{"compound": "monoclinic Nb2O2(Se2O5)(SeO3)2", "space_group": "Pc, No. 7", "system": "F dopant on an O site, 2a (0.59, 0.1, 0.33), allowed μ_i giving the lowest defect ΔH_f", "method": "r2SCAN with HSE06 band edges", "defect formation energy E^f for a mid-gap Fermi level [eV]": 0.47}
{"compound": "rhombohedral Ga2CrVO6 (gallium chromium vanadium oxide)", "space_group": "R3, No. 146", "method": "r2SCAN + spin-orbit coupling", "spin magnetization μ₀M [T]": 0.59}
{"compound": "Hf2MnCoIr2Al2", "space_group": "P-4m2", "method": "r²SCAN", "V_zz(Al) [×10²¹ V/m²]": -0.42, "electric field gradient asymmetry η at the aluminum nucleus": 0.12, "Al quadrupolar coupling magnitude [MHz]": 1.48, "Al NQR frequency ν_NQR (highest line) [MHz]": 0.443}
{"compound": "monoclinic Zr-Zn-In compound Zr4ZnIn", "space_group": "C2/m, No. 12", "system": "(110)-oriented surface, 10.9 Å thick layer", "method": "PBEsol", "γ_surf [J/m2]": 1.78}
{"compound": "tetragonal ZrSiO4", "space_group": "I41/amd, No. 141", "system": "complex of a Si vacancy and a H interstitial defect", "method": "HSE06", "remark": "the host may rearrange around v_Si–H_i(0); v_Si(0) can rearrange into a lower defect; the host may rearrange around v_Si(0); v_Si can rearrange into a lower defect", "binding energy of the complex for neutral pair from neutral constituents (energy cost of separating the pair) [eV]": 5.99}
{"compound": "cubic Ba-Sr-Al compound BaSrAl4", "space_group": "F-43m, No. 216", "method": "r²SCAN", "E_form [eV atom⁻¹]": -0.25}
{"compound": "triclinic FeVO4", "space_group": "P-1", "method": "r2SCAN+U", "theoretical energy band gap [eV]": 2.59, "experiment": "optical gap = 2.1 eV"}
{"compound": "trigonal AcAuAsH", "space_group": "P3m1, No. 156", "method": "r²SCAN", "electron band mass [mₑ]": 0.37}
{"compound": "Li2RaGeSe4", "space_group": "I-42m", "system": "+0.8% biaxial strain in the (001) plane", "method": "PET-MAD-S 1.6 (machine-learned potential)", "softest optical mode frequency at q = 0 (negative if unstable) [1/cm]": 53.16}
{"compound": "monoclinic LaV2O6 (lanthanum vanadium oxide)", "space_group": "C2/m, No. 12", "system": "+3% equibiaxial strain in (010), other strain components zero", "method": "PBEsol", "maximum site-projected spin moment [Bohr magnetons]": 0.357, "strain energy [meV/atom]": 6.234, "avg. in-plane stress (+ = tension) [GPa]": 2.416}
{"compound": "rhombohedral UO2F2", "space_group": "R-3m, No. 166", "system": "two-dimensional (2D) nanosheet, 3 layers thick", "method": "r2SCAN+D3(BJ)", "cleavage energy [J/m2]": 0.21}
{"compound": "tetragonal Fe2Si3 (iron silicide)", "space_group": "P-4c2, No. 116", "method": "r²SCAN", "avg. Bader charge (Fe) [e]": -0.58, "avg. Bader charge (Si) [e]": 0.39}
{"compound": "Mn3GaSiTe6", "space_group": "P31c", "method": "r²SCAN", "remark": "the magnetic order is undecided", "magnetic moment per atom [μB/atom]": 0.00}
{"compound": "B32 LiAl", "method": "HSE06 + spin-orbit coupling", "σ/τ at zero doping and T = 300 K [×10¹⁸ per Ω m s]": 110, "σ/τ at zero doping and T = 600 K [×10¹⁸ per Ω m s]": 120, "σ/τ at zero doping and T = 900 K [×10¹⁸ per Ω m s]": 130}
{"compound": "trigonal Cs2RbSb2Cl9", "space_group": "P-3m1, No. 164", "method": "r2SCAN+rVV10", "shear modulus G [GPa]": 8.2, "Young modulus [GPa]": 20.9, "ν": 0.28, "ρ [g/cm³]": 3.42, "bulk modulus under hydrostatic loading [GPa]": 15.7, "elastic anisotropy index Aᵁ": 0.07}
{"compound": "monoclinic Er2CuB4O10", "space_group": "P21/c, No. 14", "method": "r2SCAN+U", "volume [A^3/atom]": 8.9, "experiment": "volume = 8.94 Å³/atom (diffraction)"}